Calculated properties

r2SCAN meta-GGA run on NiPdGa2 [P21] finished: average atomic basin volume of nickel from Bader analysis = 12.8 Å3, average atomic basin volume of palladium from Bader analysis = 16.6 Å3, average atomic basin volume of gallium from Bader analysis = 12.4 Å3
r2SCAN meta-GGA run on α-quartz SiO2 [P3221], for T = 300 K finished: median mean free path of heat-carrying phonons = 8.3 nm, thermal-conductivity-weighted median phonon group velocity = 3.5 km s⁻¹, thermal-conductivity-weighted median phonon lifetime = 2.5 ps
r2SCAN meta-GGA run on trigonal Sc3ZrC2S2 [P3m1] finished: fraction of daylight transmitted by a 10-nm-thick film = 33 %, hyperbolic bandwidth = 0.29 eV, mean imaginary dielectric constant ε₂ due to interband transitions at wavelengths of 800 to 2500 nm = 2.6
r2SCAN meta-GGA run on tetragonal Y4ScS4 [I4/m] finished: small-sphere absorption in water over the 400–700 nm range = 40 μm²/μm³, small-sphere absorption in water over the 700–1350 nm range = 5.3 μm²/μm³
r2SCAN+rVV10 run on Y5BiSb4 [R-3m] finished: bare plasma frequency ωpl = 2.21 eV, Fermi velocity vF (rms) = 6.92 ×10⁵ m/s, ρ0 × λ = 71.6 ×10⁻¹⁶ Ω m², minimum unscreened plasma frequency = 2.13 eV, largest intraband plasma frequency = 2.25 eV, ρλ along the most favorable axis = 69.4 ×10⁻¹⁶ Ω m²
r2SCAN meta-GGA run on tetragonal MnCu5In2 [P4/mmm] finished: formation enthalpy = -0.01 eV/atom
r2SCAN meta-GGA run on tetragonal RaHg4 [I4/mmm] finished: ε″ (interband, 3 eV) = 9.5, ε″ (interband, 5 eV) = 2.4
r2SCAN meta-GGA run on ZrTi2Al2 [P4/mbm] finished: N_4d(EF) of Zr in states/(eV·Zr atom) = 0.87, N_3d(EF) of Ti in states/(eV·Ti atom) = 0.93, N_3p(EF) of Al in states/(eV·Al atom) = 0.17
r2SCAN+rVV10 run on SrHfN2 [P4/nmm] finished: max. AOFM for longitudinal acoustic waves = 5.00 10⁻¹⁵ s³/kg, maximum Brillouin figure of merit n⁷p²/(ρv) = 66.3 10⁻⁹ m² s/kg, pressure derivative of the average refractive index (dn/dP) = 2.49 10⁻³ per GPa, maximum stress-optic coefficient = 36.6 per TPa
HSE06 with spin–orbit coupling run on orthorhombic Li2O2 [Pnma], electrons finished: max. power factor/τ (T = 300 K) = 72 ×10¹⁰ W/(m K² s), max. power factor/τ (T = 600 K) = 150 ×10¹⁰ W/(m K² s), max. power factor/τ (T = 900 K) = 200 ×10¹⁰ W/(m K² s)
r2SCAN+rVV10 run on monoclinic Nb2Te3 [C2/m], for T = 600 K (remark: metallic, and in good metals electrons carry most of the heat; the lattice part leaves out scattering by electrons, so may be too high) finished: lattice thermal conductivity κL in the a direction = 0.96 W m⁻¹ K⁻¹, κL along b = 1.7 W m⁻¹ K⁻¹, κL,c = 1.5 W m⁻¹ K⁻¹
r2SCAN+rVV10 and r2SCAN run on 3R-MoSeS finished: effective LO phonon energy ħω_LO = 34 meV
r2SCAN0 run on monoclinic K3Cr2P3S12 [P21/c] (remark: it relaxed far from the starting structure) finished: atomic volume = 27.3 Å³ per atom; vs experimental value: volume 25.68 Å³/atom (diffraction)
r2SCAN+U run on triclinic Na4PuO4(OH)3·2H2O [P-1] finished: dNN(O–H) = 0.97 Å, dNN(Pu–O) = 1.87 Å, dNN(Na–O) = 2.31 Å
r2SCAN+rVV10 run on rhombohedral Cs2Rb2ZnBi2 [R-3m] finished: average electron effective mass = 0.25 m₀
r2SCAN meta-GGA run on tetragonal Pt2CoGa [P4/mmm] finished: density of states at the Fermi level with spin-orbit coupling = 0.28 per eV per atom